Compound & Space group & Case & Method & Remark & Result & measured \\
\hline
zinc blende gallium monoarsenide & F$\bar{4}$3m, No. 216 & complex formed by a gallium-on-arsenic antisite defect and arsenic-site tellurium (Ga$_{\mathrm{As}}$–Te$_{\mathrm{As}}$) & HSE & another spin is within 0.1 eV & total magnetization for charge state q = +1 0 μB & - \\
CaCuScTe3 & Cmcm & - & r2SCAN+rVV10 & - & electron effective mass m* 0.69 m0 & - \\
Ag$_{6}$Zn$_{6}$Sn & Immm, No. 71 & - & r²SCAN & - & DOS(E$_{F}$) 0.25 per eV per atom & - \\
Ca$_{2}$Mn$_{2}$As$_{2}$N & I4/mmm, No. 139 & - & r²SCAN & - & volume scaling exponent of the magnetic moment 0.31; bulk modulus of elasticity 74.3 GPa & - \\
La4ZnIn & P4/mmm & - & PET-MAD-S 1.6 (machine-learned potential) & - & bulk modulus B 22 GPa & - \\
TaNiCo$_{4}$ & F$\bar{4}$3m, No. 216 & - & r²SCAN & - & lowest q = 0 optical phonon frequency ν$_{opt}$ (minus sign if imaginary) 94.18 cm^-1 & - \\
W$_{2}$MoTe$_{2}$Se$_{4}$ & P3m1, No. 156 & - & r2SCAN+rVV10 shifted to the HSE06 gap & - & calculated absorption onset energy minus bandgap 0.50 eV; direct optical absorption onset E$_{onset}$ at 10 μm⁻¹ 1.73 eV; direct optical absorption coefficient α at λ = 589 nm 23 per μm; ideal solar cell efficiency η (thickness L = 0.5 μm, direct absorption) 19.4 % & - \\
C$_{12}$H$_{16}$Br$_{2}$CuN$_{4}$O$_{2}$ & P$\bar{1}$, No. 2 & - & HSE & - & calculated min. direct gap 2.70 eV & - \\
D03-ordered triiron aluminide & - & (111) plane strained biaxially by +2.4% & r²SCAN & - & V/N 12.5 Å³/atom & - \\
ScHf2Zr5 & I4/mmm & - & r²SCAN & - & total DOS at the Fermi energy calculated with SOC 1.44 per eV per atom; cohesive energy with SOC 5.42 eV per atom & - \\
BaRh2P2 & I4/mmm & - & r²SCAN & - & formation energy -1.10 eV per atom & - \\
YbNiC$_{2}$ & Amm2, No. 38 & - & GGA-PBEsol & - & a-axis length 3.495 angstrom; b 4.484 angstrom; c-axis lattice parameter 5.919 angstrom; density 9.157 g/cc; avg. NN distance r$_{NN}$ 1.807 angstrom & - \\
bcc Ta(110)/β-W(110) stack & - & - & r2SCAN+rVV10 & - & ideal work of separation 5.68 J/m2; minimum interfacial distance 2.59 angstrom; contact potential difference Φ(Ta) − Φ(W) 0.73 eV & - \\
VCo$_{4}$Ga$_{3}$ & - & slab model of the (100) surface, slab thickness ca. 8 Å, Miller indices {110} in the underlying cubic lattice, Ru substitution at the outermost Co positions & HSE & - & WF 4.71 eV & - \\
diamond cubic elemental silicon & - & complex formed by arsenic on a lattice site and tin on a lattice site (As$_{\mathrm{Si}}$–Sn$_{\mathrm{Si}}$) & HSE & - & E$_{bind}$ ((As$_{\mathrm{Si}}$–Sn$_{\mathrm{Si}}$)$^{•}$ from As$_{\mathrm{Si}}^{•}$ + Sn$_{\mathrm{Si}}^{×}$, positive means attraction) 0.14 eV & - \\
Mn$_{2}$ZrS$_{4}$ & P4$_{1}$22, No. 91 & - & r2SCAN+rVV10 & - & formation energy -1.39 eV per atom & - \\
Na$_{3}$Dy$_{3}$HfS$_{8}$ & R$\bar{3}$m, No. 166 & - & r2SCAN shifted to the HSE06 gap & 4f levels left out & direct optical absorption onset E$_{onset}$ at 1 μm⁻¹ 3.27 eV; calculated absorption onset energy minus bandgap 0.42 eV; direct optical absorption onset E$_{onset}$ at 10 μm⁻¹ 3.79 eV; direct optical absorption coefficient α at λ = 589 nm 0.00 per μm; ideal solar cell efficiency η (thickness L = 0.5 μm, direct absorption) 2.8 % & - \\
SnSi$_{3}$ & Cmcm, No. 63 & (001) plane strained biaxially by -2% & r²SCAN & - & a-axis length 7.989 angstrom; b 11.29 angstrom; c-axis lattice parameter 4.048 angstrom; density 3.692 g/cc; avg. NN distance r$_{NN}$ 2.422 angstrom; minimum first-shell coordination distance d$_{min}$ of Sn 2.491 angstrom & - \\
(NH$_{4}$)$_{2}$NaCrF$_{6}$ & Fm$\bar{3}$m, No. 225 & - & r2SCAN+U & - & magnetic moment 0.17 Bohr magnetons per atom & - \\
R-3m RbDyO2(10-11) on F-43m ZnSe(110) & - & - & r2SCAN+rVV10 & - & ideal work of separation 0.773 J/m2; minimum interfacial distance 1.88 angstrom; interfacial dipole energy -2.87 eV & - \\
Ba4Nb4O11 & P4/mmm & - & r²SCAN & - & wavelength of the reflectance dip 490 nm; dip reflectance 12 % & - \\
layered hexagonal MgMoN$_{2}$ & - & molybdenum-site niobium (Nb$_{\mathrm{Mo}}$) & HSE & - & charge-state transition level (−1/0) referenced to the VBM 0.03 eV; charge-state transition level (−1/0) under the CBM 1.22 eV & - \\
Ra$_{2}$CeUO$_{6}$ & Fm$\bar{3}$m, No. 225 & - & r2SCAN+U & - & electron DOS mass m$_{de}$ 7.8 m0; electron effective density of states (Nc) at 300 K 5.5e+20 cm⁻³; energy separation to the next conduction band of the same spin 0.00 eV; separation between E$_{c}$↑ and E$_{c}$↓ 0.07 eV; hole DOS effective mass 31 m0; effective density of states in the valence band at 300 K 4.3e+21 cm⁻³ & - \\
MgPtIn$_{2}$ & Cmcm, No. 63 & - & r²SCAN & - & ρ × λ (worst axis) 19.1 ×10⁻¹⁶ Ω m² & - \\
Au$_{2}$NiRhO$_{4}$ & R$\bar{3}$m, No. 166 & m/n superlattice, m = 1, n = 1 & PBEsol+DMFT & - & maximum dynamically screened moment of a d shell in the paramagnetic state 1.756 μB; maximum instantaneous local moment of a d shell 1.828 μB & - \\
Tl$_{2}$PtTe$_{3}$O$_{12}$ & R$\bar{3}$m, No. 166 & - & HSE & - & calculated band gap 3.04 eV & - \\
RbPuSnSe$_{3}$ & P2$_{1}$/m, No. 11 & - & r2SCAN+rVV10 & - & effective density of states in the valence band at 300 K 7.7e+19 cm⁻³; VB1–VB2 splitting in the spin channel of the VBM 0.24 eV; absolute energy difference between the majority- and minority-spin VBMs 0.58 eV & - \\
cubic PbSe(111)/orthorhombic Rb$_{2}$Se$_{3}$(110) stack & - & - & r2SCAN+rVV10 & - & ideal work of separation 0.43 J/m2; minimum interfacial distance 3.00 angstrom; interfacial dipole energy 0.55 eV & - \\
La$_{5}$NiGe$_{2}$ & Pbam, No. 55 & - & r²SCAN & - & stiffness matrix element C$_{44}$ 36.8 GPa; stiffness matrix element C$_{55}$ 29.4 GPa; stiffness matrix element C$_{66}$ 20.1 GPa & - \\
Ga2AlN3 & I-4m2 & at 2.5 GPa & GW (G0W0@r2SCAN) & - & calculated minimum direct band gap 4.146 eV & Ga2AlN3 (alloy, P63mc): band gap = 4.09 eV (film, photoluminescence peak) \\
copper aluminium ditelluride (CuAlTe$_{2}$) & I$\bar{4}$2d, No. 122 & - & r2SCAN with spin-orbit coupling & - & r²SCAN-calculated overall uniaxial share of spin polarisation at the valence band edge 50 %; spin splitting at the bottom of the conduction band with the r2SCAN meta-GGA 0.000 meV; linear spin-splitting coefficient at the conduction band minimum (r2SCAN) 0.03 eV Å; Rashba character of the spin texture around the conduction band minimum in r²SCAN 0.00 %; valley splitting Δ$_{v}$ of the valence band edge at the r²SCAN level 0.000 meV & - \\
SrZn$_{2}$Sb$_{2}$ & P$\bar{3}$m1, No. 164 & antimony-site carbon (C$_{\mathrm{Sb}}$) & r2SCAN+rVV10 with HSE06 band edges & - & charge-state transition level (−1/0) referenced to the VBM 0.01 eV; charge-state transition level (−1/0) under the CBM 0.36 eV & - \\